Calculated properties

CdPo (F-43m) / HSE06+D3 / magnetic moment: 0.00 μB per atom
tetragonal intermetallic Ba$_2$Al (I4/mmm, tetragonal) / r²SCAN / volume per atom: 45.7 A^3/atom
Hf2RuSi2 (Immm) / r²SCAN / volume per atom: 16.2 A^3/atom
Ti2GeC MAX phase (P63/mmc), (10-10) surface, ending in Ge (out of Ti2Ge) over 2 Ti (out of Ti2Ge) and 2 C / r²SCAN / outward displacement of the outermost Ge atoms relative to the slab centre: -0.08 Å
Ca3Rh6P5 (Pmmn) / r²SCAN / bare plasma frequency ω$_{pl}$: 2.57 eV / Fermi velocity v$_F$ (rms): 2.87 ×10⁵ m/s / ρ·λ: 23.7 ×10⁻¹⁶ Ω m² / smallest principal plasma frequency: 1.88 eV / largest principal plasma frequency: 3.00 eV / ρλ product along the best axis: 17.7 ×10⁻¹⁶ Ω m²
spinel FeV$_2$O$_4$ / BLYP / spin magnetic moment μ$_S$ on the iron atom: 3.14 μB / spin magnetic moment μ$_S$ on the vanadium atom: 1.52 μB; vs measured: ordered moment = 0.85 μB (spinel, for V)
Ba2ZrTiO6 (Fm-3m), Ti vacancy, in the growth that favours it most / r²SCAN with HSE06 band edges (remark: further charges may be stable) / formation energy in the +1 charge state with the Fermi level at the valence band maximum: 5.46 eV / formation energy in the 0 charge state with the Fermi level at the valence band maximum: 6.61 eV / formation energy in the -1 charge state with the Fermi level at the valence band maximum: 8.25 eV / formation energy in the -4 charge state with the Fermi level at the valence band maximum: 11.58 eV
triclinic C$_{12}$H$_{15}$NOS (P$\bar{1}$, triclinic) / r²SCAN+rVV10 / electron band mass: 2.70 m_e
tetragonal intermetallic MnCo$_2$Ga$_4$ (P4/mmm, tetragonal) / r²SCAN (remark: the magnetic order is undecided) / magnetic moment: 0.00 μB per atom
orthorhombic CaNb$_2$O$_6$ (calcium niobium oxide) (Pbcn, orthorhombic) / r²SCANh / heat of formation: -3.14 eV atom⁻¹; vs measured: formation enthalpy = -2675.2 kJ/mol, or -3.0807 eV/atom (298 K)
orthorhombic intermetallic BaIrZn$_2$ (Cmcm, orthorhombic) / r²SCAN / average Bader volume per Ba atom: 28.5 Å3 / average Bader volume per Ir atom: 26.6 Å3 / average Bader volume per Zn atom: 18.5 Å3
Ba3Sb2P (P-62m), at 300 K / r²SCAN+rVV10 / cubic anharmonic force as a percentage of the harmonic force at classical thermal displacements: 23 / percentage of the inverse lifetime of heat-carrying phonons due to four-phonon collisions: 6 / percentage of κ$_{lat}$ carried by phonon coherences: 6
Nb6InAl (Pm-3) / r²SCAN / main component V$_{zz}$ of the EFG tensor at Nb: 12.5 ×10²¹ V/m² / asymmetry parameter of the electric field gradient at Nb: 0.32 / Nb quadrupolar coupling constant C$_Q$ (absolute value): 96.8 MHz / highest Nb NQR frequency: 16.0 MHz / main component V$_{zz}$ of the EFG tensor at In: 0.00 ×10²¹ V/m² / main component V$_{zz}$ of the EFG tensor at Al: 0.00 ×10²¹ V/m²
rhombohedral CsNa$_2$CeBr$_6$ (cesium sodium cerium bromide) (R3, rhombohedral) / HSE06 / largest absolute integrated magnetization in any Ce atomic sphere: 0.99 μB
FeRh2Co (I-4m2), (100) surface, 3.6 Å film / BLYP / density of states N(E) averaged over approximately E$_F$ ± 0.2 eV: 1.616 states/eV per atom / electron spin polarization in an energy window around E$_F$: -30.01 % / largest atomic spin magnetic moment: 3.177 μB
triclinic C$_9$H$_{15}$NO$_4$ (P$\bar{1}$, triclinic) / r²SCAN+rVV10 / ⟨q$_{Bader}$⟩(C): 0.51 e / ⟨q$_{Bader}$⟩(H): 0.09 e / ⟨q$_{Bader}$⟩(O): -1.21 e / ⟨q$_{Bader}$⟩(N): -1.07 e
orthorhombic Ce$_2$O$_2$Cl$_5$ (Cmmm, orthorhombic), -2.25% biaxial strain parallel to (010), zero out-of-plane strain / r²SCAN / density of states N(E) averaged over approximately E$_F$ ± 0.2 eV: 0.642 states/eV per atom / strain energy: 12.60 meV per atom / mean in-plane stress σ$_∥$ (positive = tensile): -3.699 GPa
LaAsTe (Pnma) / r²SCANh / computed smallest valence-to-conduction band separation at the same k-point: 0.58 eV / mass density: 6.56 g/cc / energy relative to competing phases: -43 meV per atom
rhombohedral intermetallic V$_3$Ru$_2$Ga$_2$ (R$\bar{3}$m, rhombohedral) / r²SCAN (remark: metallic, and in good metals electrons carry most of the heat) / K/G: 1.89 / longitudinal speed of sound: 6.19 km s⁻¹ / shear wave velocity: 3.45 km s⁻¹ / mean sound velocity v$_m$: 3.84 km s⁻¹ / θ$_D$: 480 K / minimum lattice thermal conductivity κ$_{min}$: 1.3 W m⁻¹ K⁻¹
orthorhombic BeGa$_2$O$_4$ (beryllium gallium oxide) (Pnma, orthorhombic), carriers: holes / HSE06 / hole mass m$_h$ along the lowest-mass direction with the HSE06 hybrid functional: 1.35 m_e / HSE06 hole effective mass along the heaviest direction: 2.09 m_e / assured valence-band density of states effective mass at the HSE06 level: 1.47 m_e / p-type Fermi surface complexity factor calculated with the HSE06 hybrid functional: 0.9 / assured p-type complexity factor at the HSE06 level: 0.9 / HSE06 minimum direct VB1–VB2 splitting near the VBM: 0.14 eV
I41md NbP(101) on P-3m1 La2O2Se(01-11) / r²SCAN+rVV10 (remark: this method failed a lab check: work of separation) / interfacial work of separation: 1.19 J m-2
orthorhombic Y$_2$PtB$_{10}$ (yttrium platinum boride) (Pbam, orthorhombic) / r²SCAN / bulk modulus B$_0$: 197 GPa
monoclinic Zr$_3$NbSb (zirconium niobium antimonide) (C2/m, monoclinic) / r²SCAN / σ$_{abs}$/V for a small spherical nanoparticle in water at λ = 400–700 nm: 13 μm²/μm³ / σ$_{abs}$/V for a small spherical nanoparticle in water at λ = 700–1350 nm: 3.4 μm²/μm³
film of cubic HfO$_2$(111) on tetragonal MgH$_2$(100) / r²SCAN+rVV10 with HSE06 band edges / valence band discontinuity ΔE$_v$ (positive if higher in HfO$_2$): -1.01 eV / conduction band discontinuity ΔE$_c$ (positive if higher in HfO$_2$): -0.46 eV
rhombohedral AgAsSe$_2$ (R$\bar{3}$m, rhombohedral) / r²SCANh / volume per atom: 21.4 A^3/atom; vs measured: volume = 22.54 Å³/atom (diffraction)
orthorhombic Sc$_3$CSb (Cmcm, orthorhombic) / r²SCAN / imaginary part of the dielectric constant due to interband transitions at 0.5 eV: 20 / imaginary part of the dielectric constant due to interband transitions at 0.75 eV: 19 / imaginary part of the dielectric constant due to interband transitions at 1 eV: 14 / imaginary part of the dielectric constant due to interband transitions at 1.25 eV: 11 / imaginary part of the dielectric constant due to interband transitions at 1.5 eV: 9.3 / imaginary part of the dielectric constant due to interband transitions at 2 eV: 11
monoclinic Sc$_4$Ti$_2$Si$_3$N$_3$ (C2/c, monoclinic) / r²SCAN / heat of formation: -1.37 eV atom⁻¹
orthorhombic intermetallic WIr$_2$Zn$_2$ (Cmmm, orthorhombic) / r²SCAN / density of states at the Fermi level: 0.39 per eV per atom
tetragonal intermetallic Mg$_2$IrZn$_6$ (P4$_2$/mnm, tetragonal) / r²SCAN / main component V$_{zz}$ of the EFG tensor at Mg: 0.81 ×10²¹ V/m² / asymmetry parameter of the electric field gradient at Mg: 0.81 / Mg quadrupolar coupling constant C$_Q$ (absolute value): 3.90 MHz / highest Mg NQR frequency: 1.07 MHz
tetragonal LaVO$_4$ (lanthanum vanadium oxide) (I4$_1$/a, tetragonal) / r²SCAN shifted to the HSE06 gap / refractive index perpendicular to the c axis at 589 nm: 2.20 / refractive index at 589 nm for light polarized along c: 2.13
monoclinic Al$_4$N$_3$As (Cm, monoclinic) / HSE06 (remark: doubtful) / computed E$_{gap}$: 0.27 eV
monoclinic intermetallic Sc$_2$Hf$_2$Zr$_3$ (C2/m, monoclinic) / r²SCAN / orbital-resolved DOS at E$_F$ for Sc 3d (eV⁻¹ per Sc atom): 0.70 / orbital-resolved DOS at E$_F$ for Hf 5d (eV⁻¹ per Hf atom): 0.81 / orbital-resolved DOS at E$_F$ for Zr 4d (eV⁻¹ per Zr atom): 0.82